Computed values

NaLaO2 in Fd-3m by a learned potential, quasi-harmonic to first order, at constant pressure, on a structure that the potential relaxed and DFT didn't -> constant-pressure heat capacity at 300 K from a machine-learning potential 91.6 J/(mol K)
3R-CuCrO2 by PET-OMat, quasi-harmonic to first order, at constant pressure (on a structure that the potential relaxed and DFT didn't) -> constant-pressure heat capacity at 300 K from a machine-learning potential 76.0 J/(mol K); vs experiment: heat capacity = 76.52 J/(mol K) (powder, 298.15 K, DSC and drop calorimetry)